scheelite-type samarium arsenate by PBEsol → PBEsol temperature derivative of pressure at constant volume and 300 K 3.09 MPa/K
CaMoO3 (space group Pnma) by r²SCAN → formation energy from the elements -2.61 eV/atom [lab value: formation enthalpy -296 kcal/mol (298 K)]
rock-salt GaTe (space group Fm-3m) by r²SCAN → volume 25.2 A^3/atom [lab value: GaTe (C2/m): volume 29.94 Å³/atom (diffraction)]
Co7Se8 (space group P-3m1) by r²SCAN (remark: the magnetic order is undecided) → net magnetic moment μ 0.11 Bohr magnetons per atom
SnBrI (space group P3m1) by GW (G0W0 from LDA) → calculated smallest direct gap 2.833 eV
Cs3HgBr5 (space group I4/mcm) by r2SCAN+rVV10 → formation energy from the elements -1.58 eV/atom
tantalum oxynitride (space group P2_13) by r²SCAN → crystal density 11.17 g/cc, ΔE vs. competing phases 353 meV atom⁻¹, cohesive energy 7.02 eV/atom
niobium iron antimonide half-Heusler, P = 6 GPa by PET-OMAD-S (machine-learned potential) → isotropic shear modulus μ (Hill approximation) 80.44 GPa, polycrystalline Young's modulus (Hill) 213.0 GPa, c11 353.0 GPa, c12 126.0 GPa, c44 63.68 GPa, Hill-averaged Poisson ratio 0.324
LuOCl (space group P63mc) by r2SCAN+rVV10 → volume 18.1 A^3/atom
GaAl2NSb2 (space group Cm) by PBEsol (remark: without LO-TO splitting) → ω_max(Γ) 634 cm-1
SbScSeTe2 (space group R3m), freestanding sheet, N = 2 layers by PBE+D3(BJ) → cleavage energy 0.75 J/m2
K2PtAs2 (space group Pnma) by r2SCAN, on the structure from r2SCAN, of the electrons alone, at long wavelengths → refractive index from the r2SCAN meta-GGA 2.445, Δn (r2SCAN) 0.718
Ta2BCl2 (space group P-3m1) by r²SCAN → formation energy from the elements -1.17 eV/atom
rock-salt lithium bromide, P = 10 GPa by PBE → bulk elastic modulus 65 GPa [lab value: LiBr (Fm-3m) at ambient pressure: bulk modulus 23.8 GPa]
Zr2PNI2 (space group P21/m) by r2SCAN+D4 → net magnetic moment μ 0.00 Bohr magnetons per atom
Sn3Ge3N8 (space group C2), +1% uniaxial strain along [100] by HSE06@PBE → calculated smallest direct gap 1.859 eV
Mn2VF6 (space group P-31m) by r²SCAN → crystal density 4.09 g/cc, cohesive energy 4.73 eV/atom
HgV2TeO8 (space group P-4), wavelength: 1064 by at 1064 nm, r2SCAN carried to HSE06's gap by Miller's rule → maximum phase-matched d_eff at 1064 nm 3.09 pm/V, squared phase-matched non-linear coefficient over refractive index cubed at 1064 nm 1.48 pm²/V², d_powder(1064 nm) 3.52 pm/V, largest second-harmonic d coefficient for all-parallel polarisations at a fundamental wavelength of 1064 nm 4.81 pm/V
ScInAlN3 (space group P3m1), uniaxial [0001] strain of +1% by LDA → calculated energy band gap 1.54 eV
Cs3Tl5 (space group P4/mmm) by r2SCAN+rVV10 → net magnetic moment μ 0.00 Bohr magnetons per atom
copper manganite (space group I4_1/a) by r2SCAN+U → highest magnetic moment on any atom 3.32 μ_B, abs(P(EF)) 100 %, min(E_non-FM) − EFM 19.9 meV per magnetic atom
Pb3CdS4 (space group R-3m) by PBEsol (remark: without LO-TO splitting) → ω_max(Γ) 242 cm-1
LiAsSe2 (space group Cc), interstitial H by the study of a defect (r2SCAN+rVV10, against HSE06's band edges) → energy of formation of the defect with the Fermi energy at the gap centre, in the growth limit that favours it 1.06 eV
AuSn3Sb6 (space group R-3m) by PBEsol → volume 27.1 A^3/atom